Calculations on holes in rhombohedral Bi in R-3m with r2SCAN with spin–orbit coupling (remark: The undoped crystal's own electrons and holes change the coefficient by 10 μV/K or more up to 10¹⁹ per cm³ at 300 K, up to 10²⁰ at 600 K and up to 10²⁰ at 900 K, and the second set's often at heavier doping and lower temperature too. Those values, of which some even have their sign reversed, hang on the overlap, and on giving electrons and holes the same relaxation time. r2SCAN can close a real gap. HSE06 gives these bands no gap) yield a Seebeck coefficient at 300 K (doping 1e+18 per cm³) of -74 μV/K, a Seebeck coefficient at 300 K (doping 1e+19 per cm³) of -3 μV/K, a Seebeck coefficient at 300 K (doping 1e+20 per cm³) of 171 μV/K and a Seebeck coefficient at 300 K (doping 1e+21 per cm³) of 78 μV/K. With DFT-PBEsol, we obtain for rhombohedral Bi2CuKCs4 in R-3m a formation energy of -0.3 eV/atom. In the lab, ZrTe (P-6m2) shows a volume of 23.63 Å³/atom (diffraction). Calculations on tetragonal ZrTe in P4/nmm with PET-OMAD-S (machine-learned potential) (remark: doubtful: it relaxed to a cell whose proportions differ from the given one's by over 8%) yield a volume of 26 Å³/atom. With DFT (r2SCAN), we obtain for orthorhombic Sn3Pd2Au6Sb in Pmm2 (on the lattice of Ni6Pd2Sn3Sb) a density of states within about 0.4 eV of the Fermi level of 0.336 states/eV per atom.